DFT results

compound, symmetry, case, method, remark, result, observed
SrSnO3, R-3c, "(11-20) surface, 8.6 Å film", PBEsol, -, surface EA 4.78 eV, -
Cr2V3, I4/mmm, -, r2SCAN, -, "ε″ (interband, 0.5 eV) 33; ε″ (interband, 0.75 eV) 15; ε″ (interband, 1 eV) 15; ε″ (interband, 1.25 eV) 19; ε″ (interband, 1.5 eV) 27; ε″ (interband, 2 eV) 29", -
Fe9HfTi2, R-3m, -, r2SCAN, -, computed energy gap including spin-orbit interaction 0.00 eV, -
AsP, P3m1, -, r2SCAN+rVV10, -, mean atoms-in-molecules (AIM) basin volume for As 23.4 Å³; mean atoms-in-molecules (AIM) basin volume for P 23.5 Å³, -
Al4NiRhRu2, Pmm2, -, MACE-MPA-0 (machine-learned potential), -, minimum optical phonon frequency ω_min at the Γ point (imaginary modes negative) 116.3 cm⁻¹, -
FrNiO8Se2, P-1, -, r2SCAN+U, -, effective mass of electrons 8.30 m₀, -
Ca12Rh5, I4/m, -, r2SCAN, -, lightness in the CIE L*a*b* color space 77; a* (CIELAB colour) 0.00; CIELAB b* 0.00; CIELAB chroma C* 0.00, -
C6Hf2Si3W, P3m1, "Ga_Si defect (site 2 of 3), site fraction 1/9", N12, -, density of states N(E) averaged over approximately E_F ± 0.4 eV 0.203 states/eV per atom, -
SSeSn, P63mc, -, HSE06, -, computed E_g 1.45 eV, "SSeSn (alloy, P-3m1): band gap 1.59 eV (nanostructure, diffuse reflectance)"
Ga2S2Te, I41md, -, r2SCAN+rVV10, -, specific heat (300 K) 0.344 J/g·K, -
CuS2Sc, C2/m, -, r2SCAN, -, "electron effective mass m_n* (density of states) 3.4 m₀; CB effective density of states at 300 K 1.5e+20 cm^-3; CB1–CB2 separation 0.21 eV; m_h 0.85 m₀; m*_DOS,h 1.3 m₀; hole effective density of states (Nv) at 300 K 3.6e+19 cm^-3", -
SnSi7, Pmm2, at 1.5 GPa, r2SCAN, -, "minimum optical phonon frequency ω_min at the Γ point (imaginary modes negative) 85.38 cm⁻¹; lattice thermal conductivity at 300 K, averaged over x, y and z 45.77 W/mK; κ_l,avg (300 K, no isotope scattering) 49.66 W/mK", -
CuN4Na2O12, P21/c, -, r2SCAN+U, -, nearest-neighbour bond length d(N–O) 1.23 Å; nearest-neighbour bond length d(Cu–O) 1.96 Å; nearest-neighbour bond length d(Na–O) 2.36 Å, -
Mo2NdO8Rb, Pbcn, O_i defect, r2SCAN with HSE06 band edges, -, number of unpaired electrons in the +2 charge state 2; number of unpaired electrons in the +1 charge state 1; number of unpaired electrons in the 0 charge state 0.00; number of unpaired electrons in the -2 charge state 0.00, -
FrEuCl3, I4/mcm, -, r2SCAN+rVV10, -, magnetic moment per atom 1.40 μ_B/atom, -
Cd4Pd13Pr6, Im-3m, -, r2SCAN, -, nearest-neighbour bond length d(Pd–Cd) 2.76 Å; nearest-neighbour bond length d(Pr–Pd) 2.96 Å, -
WPd4Au, Pmmm, -, r2SCAN, "metallic, and in good metals electrons carry most of the heat", ratio of bulk modulus to shear modulus 2.71; longitudinal wave velocity 4.60 km/s; shear wave velocity 2.29 km/s; average acoustic velocity 2.57 km/s; characteristic Debye temperature Θ 308 K; minimum lattice contribution to the thermal conductivity 0.83 W/mK, -
amorphous InGaZnO4, -, "Ru on In's site, mean over sites", HSE06, this method failed its lab check; a learned potential made the glass; often metastable, (0/-) thermodynamic transition level above the valence band edge 3.66 eV; (0/-) thermodynamic transition level below the conduction band edge -0.97 eV, -
Ba2LaNaS4, P2/m, -, r2SCAN+rVV10, -, "electron effective mass m_n* (density of states) 0.70 m₀; CB effective density of states at 300 K 1.5e+19 cm^-3; CB1–CB2 separation 1.66 eV; m_h 1.6 m₀; m*_DOS,h 3.9 m₀; hole effective density of states (Nv) at 300 K 2e+20 cm^-3", -
La10Se19, P42/n, H_i defect, r2SCAN+rVV10 with HSE06 band edges, -, (+/-) thermodynamic transition level above the valence band edge 0.76 eV; (+/-) thermodynamic transition level below the conduction band edge 0.29 eV, -
Al4La3Si6, P-3m1, -, r2SCAN, -, 5d-projected local density of states at the Fermi level per eV per lanthanum atom 0.56; 4f-projected local density of states at the Fermi level per eV per lanthanum atom 0.11; 3p-projected local density of states at the Fermi level per eV per aluminum atom 0.13; 3p-projected local density of states at the Fermi level per eV per silicon atom 0.16, -
N3SrW, P1, absolute temperature 600 K, r2SCAN, -, median group speed of heat-carrying modes in the direction of best heat conduction 2.0 km/s; median τ of heat-carrying phonons along the κ_max direction 4.0 ps, -
SrAgCl4, Pmmn, -, r2SCAN+rVV10, -, mean atoms-in-molecules (AIM) basin volume for Ag 19.2 Å³; mean atoms-in-molecules (AIM) basin volume for Sr 18.5 Å³; mean atoms-in-molecules (AIM) basin volume for Cl 29.1 Å³, -
2H-S2V, P63/mmc, -, r2SCAN+rVV10, -, "electron effective mass m_n* (density of states) 8.2 m₀; CB effective density of states at 300 K 5.9e+20 cm^-3; energy difference from the first conduction band to the next with the same spin 0.00 eV; m_h 1.1 m₀; m*_DOS,h 3.5 m₀; hole effective density of states (Nv) at 300 K 1.6e+20 cm^-3", -